{"compound": "hexagonal CrSi2", "system": "+4.5% [11-20] uniaxial strain", "experiment": "unstrained CrSi2 (P6222): smallest direct gap 0.67 eV (optical absorption)", "method": "hybrid DFT (HSE06)", "computed minimum direct band gap [eV]": 1.488, "E_strain [meV atom⁻¹]": 27.47, "uniaxial stress (tension positive) [GPa]": 16.36}
{"compound": "Cd5ZnSeS3Te2", "space_group": "Cm", "system": "-1% biaxial strain in the (010) plane", "method": "HISS+SOC", "computed minimum direct band gap [eV]": 1.668, "E_strain [meV atom⁻¹]": 1.472, "average in-plane stress (tensile positive) [GPa]": -0.849}
{"compound": "triclinic Ca2V2O7", "space_group": "P-1, #2", "experiment": "band gap 2.67 eV (powder, UV-visible absorption edge)", "method": "r2SCAN+D3(BJ)-ATM", "computed minimum direct band gap [eV]": 3.265}
{"compound": "rhombohedral Zn3S2Se", "space_group": "R3m, #160", "method": "hybrid DFT (HSE06)", "computed minimum direct band gap [eV]": 2.778}